{"formula": "K2SN2O5 (Pnma, Z = 4, 293 K, diffraction)", "source": "experimental", "unit cell volume [Å³]": 568}
{"formula": "Br (Cmce, 8 atoms per cell, 170 K, diffraction)", "source": "experimental", "unit cell volume [Å³]": 264}
{"formula": "B5H9N (Pnma, 120 atoms per cell, diffraction)", "source": "experimental", "unit cell volume [Å³]": 965}
{"formula": "LiMg0.5Ti1.5O4 (alloy, spinel, P4332, Z = 8, with cation-ordering superstructure)", "source": "experimental", "unit cell volume [Å³]": 586}
{"formula": "Ga4Hg11P4Cl16 (C2/m, Z = 2, 293 K, diffraction)", "source": "experimental", "unit cell volume [Å³]": 2040}
{"formula": "NdNiSn (Pnma, Z = 4, 30 K, neutron powder diffraction)", "source": "experimental", "unit cell volume [Å³]": 251}
{"formula": "C14H10CuN2O8 (P-1, 35 atoms per cell, 180 K, diffraction)", "source": "experimental", "unit cell volume [Å³]": 328}
{"formula": "ZrB12 (Fm-3m, Z = 4, 140 K, diffraction)", "source": "experimental", "unit cell volume [Å³]": 406}
{"formula": "CaTe (NaCl type, Fm-3m, Z = 4, 298 K)", "source": "experimental", "unit cell volume [Å³]": 257}
{"formula": "PAuS4 (P-1, Z = 2, diffraction)", "source": "experimental", "unit cell volume [Å³]": 318}
{"formula": "Sr2CrO3FeAs (tetragonal Sr2GaO3CuS type, P4/nmm, 16 atoms per cell, 297 K, X-ray powder diffraction)", "source": "experimental", "unit cell volume [Å³]": 242}
{"formula": "CsAuSe (Cmcm, Z = 4, diffraction)", "source": "experimental", "unit cell volume [Å³]": 424}
{"formula": "WS2 (R3m, hexagonal axes, 9 atoms per cell, diffraction)", "source": "experimental", "unit cell volume [Å³]": 160}
{"formula": "Al3Pd2 (P-3m1, Z = 1)", "source": "experimental", "unit cell volume [Å³]": 80}
{"formula": "NdFe4P12 (Im-3, Z = 2, X-ray diffraction)", "source": "experimental", "unit cell volume [Å³]": 476}
{"formula": "CePt (Cmcm, 8 atoms per cell, diffraction)", "source": "experimental", "unit cell volume [Å³]": 190}